| compound | symmetry | system | theory | remark | result | measured |
|---|---|---|---|---|---|---|
| Ca2Pd3PtSi4 | P-4m2 | - | DFT-r2SCAN | - | principal EFG component Vzz at the Ca site 0.86 ×10²¹ V/m²; electric field gradient asymmetry η at the calcium nucleus 0.26; Ca quadrupolar coupling constant CQ (absolute value) 0.844 MHz; highest pure quadrupole resonance frequency of calcium 0.180 MHz | - |
| La5RhIr2 | Cmcm | - | DFT-r2SCAN | - | principal EFG component Vzz at the Rh site 0.81 ×10²¹ V/m² | - |
| EuSeO3 | Pnma | - | DFT-r2SCAN | - | average atomic basin volume of europium from Bader analysis 18.0 Å³; average atomic basin volume of selenium from Bader analysis 13.4 Å³; average atomic basin volume of oxygen from Bader analysis 14.3 Å³ | - |
| V12Rh3Pt | Pmmm | - | DFT-r2SCAN | - | R(450 nm) 62 %; R(550 nm) 67 %; R(633 nm) 71 %; R(650 nm) 70 % | - |
| Sc2TiGaC | P4/mmm | - | DFT-r2SCAN | - | interband imaginary permittivity ε″ at 0.5 eV 0.50; interband imaginary permittivity ε″ at 0.75 eV 1.2; interband imaginary permittivity ε″ at 1 eV 6.0; interband imaginary permittivity ε″ at 1.25 eV 14; interband imaginary permittivity ε″ at 1.5 eV 17; interband imaginary permittivity ε″ at 2 eV 21 | - |
| Si | Ia-3 | at 1.5 GPa | DFT-r2SCAN | without LO-TO splitting | maximum zone-center phonon frequency (no LO-TO splitting) 468 1/cm | Si (Fd-3m) at ambient pressure: highest zone-centre phonon 520 cm⁻¹ (Raman scattering) |
| BaY4Si5O17 | P2_1/m | K at the Ba position | r2SCAN with HSE06 band edges | further charges may be stable | acceptor level (0/-1) above Ev 1.58 eV; acceptor level (0/-1) below Ec 5.06 eV | - |
| BaSr2PbS4 | Imma | - | r2SCAN+rVV10 | - | average atomic basin volume of barium from Bader analysis 26.1 Å³; average atomic basin volume of strontium from Bader analysis 19.1 Å³; average atomic basin volume of lead from Bader analysis 26.2 Å³; average atomic basin volume of sulfur from Bader analysis 34.1 Å³ | - |
| LiGaI4 | I-4 | - | DFT-r2SCAN | - | ε∞ (isotropic average) 3.472; directionally averaged long-wavelength refractive index 1.863; birefringence Δn (ne − no) 0.042 | - |
| BaTb2ZnO5 | Pnma | - | DFT-r2SCAN | - | electron band mass 1.00 m_0 | - |
| V7Tc7Ni3Al4B14 | Amm2 | ISPIN = 1 | DFT-r2SCAN | - | E_f -0.67 eV per atom | - |
| TaV2Mo8 | C2/m | - | DFT-r2SCAN | - | average atomic basin volume of tantalum from Bader analysis 15.4 Å³; average atomic basin volume of vanadium from Bader analysis 11.1 Å³; average atomic basin volume of molybdenum from Bader analysis 16.4 Å³ | - |
| Hf2TiNi4Si4 | Immm | - | DFT-r2SCAN | - | stiffness coefficient c11 343 GPa; stiffness coefficient c12 123 GPa; stiffness coefficient c13 105 GPa; stiffness coefficient c22 308 GPa; stiffness coefficient c23 99.7 GPa; stiffness coefficient c33 374 GPa | - |
| FeB | P-6m2 | - | DFT-HSE06 | - | cell volume per atom 7.8 Å³ per atom | FeB (Pnma): volume 8.23 Å³/atom (300 K, diffraction) |
| rock-salt YN | Fm-3m | - | DFT-r2SCAN | - | square root of the per-axis mean-square displacement (MSD) of Y at 0 K 0.034 Å; square root of the per-axis mean-square displacement (MSD) of N at 0 K 0.056 Å | - |
| Ba2CoO3 | Immm | - | DFT (LDA) | - | average DOS within approximately ±0.4 eV of the Fermi level 0.623 states/eV per atom; spin polarisation in the vicinity of the Fermi level -82.07 %; largest local spin magnetic moment μ_spin 1.386 Bohr magnetons | - |
| Ta6FeSn2 | P-62m | Mössbauer signal from 119Sn nuclei | DFT-r2SCAN | - | isomeric shift of Sn referred to CaSnO3 or SnO2 1.51 mm/s; Sn Mössbauer ΔEQ -0.73 mm/s; principal EFG component Vzz at the Sn site 8.84 ×10²¹ V/m²; electric field gradient asymmetry η at the tin nucleus 0.00 | - |
| Ti3Co3RuAl | C222_1 | +2.25% [100]/[010] shear strain | DFT-r2SCAN | - | magnetic moment 0.25 μ_B/atom | - |
| AuSiAs | R3m | - | DFT-r2SCAN | - | lowest zone-centre optic mode frequency (negative when imaginary) 85.12 1/cm; ε∞ (isotropic average) 11.25; directionally averaged long-wavelength refractive index 3.354 | - |
| LiHgPaCl6 | P-31c | - | r2SCAN+rVV10 | - | principal EFG component Vzz at the Li site -0.007 ×10²¹ V/m²; electric field gradient asymmetry η at the lithium nucleus 0.00; Li quadrupolar coupling constant CQ (absolute value) 0.0067 MHz; principal EFG component Vzz at the Pa site 4.13 ×10²¹ V/m²; electric field gradient asymmetry η at the protactinium nucleus 0.00 | - |
| orthorhombic Mn2B | Fddd | - | PBEsol+DMFT at 600 K with a fixed double counting | - | magnetic-ion share of the DMFT DOS at the gap edge where that share is smaller (0 if gapless or if a wide band sets the gap) 0.00 % | - |
| Hf6Sn3C4 | R3m | - | DFT-r2SCAN | - | cell volume per atom 16.5 Å³ per atom | - |
| Ca3MgTe4 | Cmmm | - | r2SCAN shifted to the HSE06 gap + SOC | - | RI at 589 nm (along a) 2.71; real part of the refractive index for E ∥ b at 589 nm 2.70; real part of the refractive index for E ∥ c at 589 nm 2.71 | - |
| W2P3 | C2/m | - | DFT-r2SCAN | - | E_f -0.40 eV per atom | - |